Simulation summary

1. Np3Rh3Ga8 (space group Imm2): r²SCAN theoretical E_gap 0.0 eV
2. Cs6BiH2I (space group Imm2): r²SCAN+rVV10 theoretical E_gap 0.6 eV
3. Ba3In2O6 (space group I4/mmm), (101) surface, 8.2 Å film: vdW-DF2 theoretical E_gap 1.1 eV; vs observed: bulk Ba3In2O6 (tetragonal, I4/mmm): band gap = 2.8 eV (powder)
4. TaW2N3 (space group P-62c), (10-10) surface, 4.3 Å slab: PBE theoretical E_gap 0.0 eV
5. ordered SrHf0.5Zr0.5O3 (space group P4/mmm): HSE06@PBE theoretical E_gap 5.4 eV
6. LaAgAl3 (space group I4mm), (100) surface, 8.7 Å film: r²SCAN+SOC theoretical E_gap 0.0 eV
7. MnNiAgGe (space group F-43m): LDA theoretical E_gap 0.0 eV
8. rock-salt RbCl (space group Fm-3m): HSE06@PBE theoretical E_gap 6.3 eV; vs observed: band gap = 8.2 eV (NaCl type)
9. NaAgBi2S4 (space group R-3m): HSE06 theoretical E_gap 1.6 eV
10. ScHf2TiN5 (space group Cm): an optimally tuned hybrid with spin-orbit coupling theoretical E_gap 1.7 eV
11. Ag3O (space group P63/m): r²SCAN theoretical E_gap 0.0 eV
12. zinc-blende ZnS, pressure: 2.5 GPa: GW (G0W0@PBEsol) theoretical E_gap 3.5 eV; vs observed: ZnS (cubic, F-43m) at ambient pressure: band gap = 3.8 eV (single crystal)
13. wurtzite InSb, (10-10) surface, 8.0 Å slab: r²SCAN theoretical E_gap 1.0 eV; vs observed: bulk InSb (ZnS type, F-43m): band gap = 0.17 eV (298 K)
14. KScS2 (space group R-3m): HSE06 theoretical E_gap 2.8 eV
15. ordered In0.5Al0.5P (space group P3m1): HSE06 theoretical E_gap 2.2 eV; vs observed: In0.5Al0.5P (alloy, F-43m): smallest direct gap = 2.69 eV (film, 5 K)
16. LiReO3 (space group R3c): PBE theoretical E_gap 0.0 eV
17. LiSr4B3N6 (space group Im-3m): HSE06 theoretical E_gap 3.2 eV
18. BaGeAs2 (space group I-42d): HSE06 theoretical E_gap 0.6 eV
19. Au2Zn2Sn (space group I4/mmm): PBEsol theoretical E_gap 0.0 eV
20. LaGeSi (space group P63/mmc): r²SCAN theoretical E_gap 0.0 eV
21. BaCa2Sb2 (space group P-3m1): HSE06 theoretical E_gap 1.7 eV
22. NbWMo2S8 (space group Pm), sheet, 2 layers: PBE+D3(BJ) theoretical E_gap 0.0 eV
23. Y2BiO3Br3 (space group Pmmn): HSE06 theoretical E_gap 4.7 eV
24. MgSO4 (space group Cmcm): r²SCAN+rVV10 theoretical E_gap 6.6 eV